According to DFT (PBEsol), Cd₂Hg₂MgTe₅ [R3m, rhombohedral] (under biaxial strain of -1% in the (0001) plane) has a lowest optical phonon at the zone centre (negative if imaginary) of 16.30 cm⁻¹.
At the r2SCAN meta-GGA level, Ag₃CuLa₃ [Imm2, orthorhombic] shows a volume of 26.2 Å³ per atom.
According to r2SCAN meta-GGA, Hf3Co7Ni2 [R-3m] has a states at the Fermi level of 0.55 per eV per atom.
At the r2SCAN meta-GGA level, AuInScY [F-43m, cubic] shows a mean Bader charge (Y) of 1.64 e, a mean Bader charge (Sc) of 1.52 e, a mean Bader charge (Au) of -1.81 e and a mean Bader charge (In) of -1.35 e.
According to r²SCAN+rVV10, P63/mmc Cr2AlC(0001) on Fm-3m Xe(111) (remark: this method failed a lab check: work of separation) has a work of separation of 0.155 J/m².
According to HSE06 hybrid DFT, Na3YF8 [Immm] has a calculated band gap of 0.00 eV.
According to r2SCAN meta-GGA, PdSnSb [P21/c] has a states at the Fermi level of 0.19 per eV per atom.
At the r²SCAN+rVV10 level, K₂PuSbTe₄ [P2/m, monoclinic] shows a net moment of 0.62 μB per atom.
According to r²SCAN with HSE06 band edges, Sb_{Ge} in CuGeS₇Y₃ [P6₃, hexagonal] has a zero phonon line (hole capture at charge 0) of 1.59 eV, a relaxation energy (hole capture at charge 0) of 0.50 eV, a mean phonon energy (hole capture at charge 0) of 31 meV, a lower bound on the Huang Rhys factor (hole capture at charge 0) of 15.7, a classical barrier to nonradiative capture (hole capture at charge 0) of 0.60 eV and an emission peak if radiative (hole capture at charge 0) of 1.09 eV.
According to r²SCAN+rVV10, In2S3 [Cc] has a bulk modulus of 29 GPa. Experiment gives In2S3 (I41/amd) a bulk modulus of 63 GPa (powder, high-pressure X-ray diffraction).
According to r2SCAN meta-GGA, AlCTa₂ MAX phase [P6₃/mmc, hexagonal] (600 K) has a cubic forces at classical thermal displacements percent of harmonic of 17, a four phonon percent of heat carrying phonons scattering of 11 and a tunnelling percent of conductivity of 0.00.
According to DD-RSH-CAM, K2SrTa2O7 [I4/mmm] has a calculated band gap of 5.18 eV. When it is measured, the optical gap is 3.8 eV (roughly, at an unstated temperature, by diffuse reflectance, on a powder).
At the HSE06 + spin-orbit coupling level, a Si₁₋ₓGeₓ (x = 0.59375)/Si₁₋ₓGeₓ (x = 0.71875) heterostructure, (001) orientation, at the in-plane lattice constant of Si₀.₂₅Ge₀.₇₅ shows an electron barrier from the first layer into the second of 0.136 eV, a hole barrier from the first layer into the second of -0.078 eV, a calculated first layer's gap of 0.860 eV and a calculated second layer's gap of 0.917 eV.
At the r2SCAN meta-GGA level, CuNaSSe₂Zr [Cmcm, orthorhombic] shows a band centre from the valence band top (filled shells, S 3p) of -3.79 eV.
According to r2SCAN meta-GGA, AuNa₃S₂ [R-3c, rhombohedral] has a mean on site force constant (Na) of 35 N/m, a mean on site force constant (Au) of 144 N/m and a mean on site force constant (S) of 106 N/m.
At the HSE06 hybrid DFT level, Se₅Sn₆ [C2/m, monoclinic] (lattice fixed to that of Pb₆Se₅) shows a calculated band gap of 0.00 eV.
At the r²SCAN+rVV10 level, CoRhSe₄ [P2/m, monoclinic] shows an interband ε2 (0.5 eV) of 44, an interband ε2 (0.75 eV) of 28, an interband ε2 (1 eV) of 28, an interband ε2 (1.25 eV) of 19, an interband ε2 (1.5 eV) of 16 and an interband ε2 (2 eV) of 16.
At the r²SCANh level, O₄₈PdSn₁₅Zn₁₆ [R3, rhombohedral] shows a calculated band gap of 3.09 eV.
According to r2SCAN meta-GGA, the (101) surface of NdOs2Si2 [I4/mmm] (ending in Si over Os) has a tensile surface stress averaged over directions of 1.2 N/m.
According to r2SCAN meta-GGA, OZn [P6₃mc, hexagonal] has a hole mass (in the ab plane) of 1.9 m_e and a hole mass (along c) of 2.5 m_e. When OZn (phase not stated) is measured, the hole mass is 0.59 m_e (along c, 1.6 K, magnetoreflection). When OZn (wurtzite, P63mc) is measured, the hole mass is 0.59 m_e (in the basal plane, B valence band).
At the r²SCAN+rVV10 level, Br₂Cs₂I₄Sn [C2/m, monoclinic] shows a field gradient Vzz (Cs) of -0.47 ×10²¹ V/m², a field gradient's asymmetry (Cs) of 0.83, a quadrupole coupling size (Cs) of 0.039 MHz, a highest NQR line (Cs) of 0.008 MHz, a field gradient Vzz (Sn) of 1.12 ×10²¹ V/m² and a field gradient's asymmetry (Sn) of 0.07.
According to r2SCAN meta-GGA, Ir₄RhTi₅ [P4/mmm, tetragonal] has a states at the Fermi level of 0.94 per eV per atom.
According to AM05, a neutral Zr vacancy (12-fold site) in Zr4O [Pm-3m] (40-atom cell, O-rich) (remark: doubtful: it includes the strain energy of another functional's geometry) has a defect formation energy of 1.60 eV.
At the r²SCAN+U level, CrMo₂O₆V [R3, rhombohedral] (600 K) shows a frequency below which heat is carried (50%) of 85 cm-1 and a frequency below which heat is carried (90%) of 225 cm-1.
At the r²SCAN+rVV10 and r²SCAN level, KAsSe2 [Cc] shows an electron Frohlich coupling of 1.63, an electron polaron binding of 31 meV, an electron polaron mass of 0.96 m_e, a hole Frohlich coupling of 2.84 and a hole polaron binding of 54 meV.
At the r²SCAN+rVV10 shifted to the HSE06 gap level, RbCeS2Cl [P21/m] shows a calculated onset above band gap of 0.31 eV, an onset of direct absorption at 10 per μm of 2.67 eV, a direct absorption at 589 nm of 0.00 per μm and an efficiency of an ideal solar cell 0.5 μm thick by direct absorption of 10.0 %.
At the HSE06 hybrid DFT level, Mg₄MnO₅ [Immm, orthorhombic] shows an energy of formation of -2.60 eV per atom.
At the r2SCAN meta-GGA level, Pd5BiAs [P4/mmm] shows an absorption of a small sphere in water (400 to 700 nm) of 17 μm²/μm³ and an absorption of a small sphere in water (700 to 1350 nm) of 5.1 μm²/μm³.
According to r2SCAN meta-GGA, Pd3Pt4Zn [C2/m] has a reflectance (450 nm) of 64 %, a reflectance (550 nm) of 70 %, a reflectance (633 nm) of 72 % and a reflectance (650 nm) of 73 %.
According to r²SCAN+rVV10, monolayer MoTe2 on RuO2(110) has a unrelaxed work of separation of 0.523 J/m², a spacing of 2.334 Å, a work function of the contact of 5.468 eV and a change of vacuum level on adding the sheet of -0.729 eV.
According to MEAM (force field), Fe2Mn [Cmcm] has a bulk modulus of 152 GPa.
At the r²SCAN0 level, GaLiMn₂O₆ [R3, rhombohedral] (ferromagnetic configuration) shows a largest spin moment on one atom of 3.069 μB.